Simulation summary

* (NO)(BrF4) (I4cm): r2SCAN+D4 density 3.03 g/cm³, energy above competing phases -34 meV/atom
* RbEuCl3 (Pnma): PBE calculated least direct gap 0.81 eV
* BeGeF4 (P21): r2SCAN (remark: without LO-TO splitting) highest zone-center phonon frequency 883 cm⁻¹
* rock-salt RbH (Fm-3m): HSE06@PBE calculated smallest direct gap 3.823 eV [experiment: optical gap 4.91 eV (at an unstated temperature, by optical transmission)]
* hexagonal close-packed Ag, +2% uniaxial strain along [1-100]: SCC-DFTB (tight binding) lowest optical phonon at the zone centre (negative if imaginary) 38.57 cm⁻¹
* BaMnCuP2 (I-4m2): r2SCAN density 5.20 g/cm³, energy above competing phases 5 meV/atom, cohesive energy 4.04 eV/atom, states at Fermi level 0.26 per eV per atom
* Na2Ru3Rh3B4 (P6/mmm): r2SCAN largest atomic moment 0.83 μB, magnetisation 0.23 T, size of the spin polarisation at Fermi level 38 %, lead of parallel spins over the best other order 18 meV per magnetic atom
* 32 nm P-doped Si (4×10²⁰ cm⁻³) on In-doped Si (4×10¹⁸ cm⁻³) after annealing at 1188 °C for 0.001 s: VASP (LDA) drive-in 2.48 nm, sheet resistance 160 Ω/sq, slope at the junction 0.575 nm/decade, active dopant at the surface 32.7 10¹⁹ cm⁻³
* rock-salt AgCl, at 2 GPa: PET-OMAD-S (machine-learned potential) (remark: without LO-TO splitting) highest zone-center phonon frequency 133 cm⁻¹ [experiment: AgCl (Fm-3m) at ambient pressure: highest zone-centre phonon 105 cm⁻¹ (290 K, far-infrared reflection)]
* Zr2Se3S3 (Pm): HSE06+D3 volume 21.0 Å³ per atom
* Li2BeGeO4 (Pc): an optimally tuned hybrid with spin-orbit coupling calculated band gap 8.35 eV
* full-Heusler Ru2TiSi: r2SCAN density 8.72 g/cm³, cohesive energy 6.45 eV/atom
* Ta2VB6 (R-3m): PBEsol longitudinal speed of sound in a polycrystal 7.718 km/s, transverse speed of sound in a polycrystal 4.678 km/s, elastic Debye temperature 749.8 K
* Zn2GeO4 (P4122): r2SCAN electronic permittivity by r2SCAN 3.94
* BaSb2O4 (C2/m): r2SCAN with spin-orbit coupling spin splitting at the valence edge in r2SCAN 0.000 meV, Rashba coefficient of the valence edge in r2SCAN 0.00 eV Å, spin splitting at the conduction edge in r2SCAN 0.000 meV, Rashba coefficient of the conduction edge in r2SCAN 0.00 eV Å, valley splitting of the valence edge in r2SCAN 0.000 meV
* Li2GaMoO4 (P2/c): r2SCAN+U density 5.39 g/cm³, energy above competing phases 28 meV/atom
* ZrWC2 (P-6m2): r2SCAN (remark: without LO-TO splitting) highest zone-center phonon frequency 740 cm⁻¹
* double perovskite Sr2MgWO6 (I4/m): r2SCAN static dielectric constant 20.9
* Pt6HgIn5 (P-62m): r2SCAN+rVV10 net magnetic moment 0.00 μB per atom
* I-Cu2WS4, two-dimensional crystal, 4 layers: PET-OMAD-S+D3(BJ) (machine-learned potential) cleavage energy 0.62 J/m²
* ScInN2 (R3m), +0.8% biaxial strain in the (0001) plane: PBEsol strain normal to the (0001) plane -0.633 %
* wurtzite MgSe (P63mc): PBEsol hole mass (harmonic mean over directions) 0.483 m_e
* rock-salt LaTe (Fm-3m): rev-vdW-DF2 volume 34.1 Å³ per atom [experiment: volume 33.32 Å³/atom (diffraction)]
* I (Ccce): r2SCAN+D3 density 5.11 g/cm³, energy above competing phases 38 meV/atom, states at Fermi level 0.11 per eV per atom [experiment: I (I2 molecular solid, Cmce): density 4.93 g/cm³ (298 K)]
* ScTiN2 (R-3m): r2SCAN resistivity at 300 K 15.3 μΩ cm
* TiGeBr6 (R-3): HSE06+D3 calculated least direct gap 1.75 eV, density 4.63 g/cm³, energy above competing phases 96 meV/atom
* FeNbS4 (Pm): LDA density of states within about 0.4 eV of the Fermi level 0.486 states/eV per atom
* SbTeI (C2/m): rev-vdW-DF2 calculated least direct gap 1.00 eV
* LiCuS4 (P21/c): r2SCAN density 3.26 g/cm³, energy above competing phases 71 meV/atom, cohesive energy 3.29 eV/atom, states at Fermi level 0.63 per eV per atom
* matlockite-type BiOI, two-dimensional crystal, 1 layer: revPBE+D3(BJ) cleavage energy 0.51 J/m²
* BaZnH4 (F-43m): HSE06 calculated least direct gap 3.67 eV
* Fe3Sn (P63/mmc): PBEsol net magnetic moment 1.68 μB per atom [experiment: saturation moment per atom 1.7 μB (single crystal, 2 K, SQUID magnetometry)]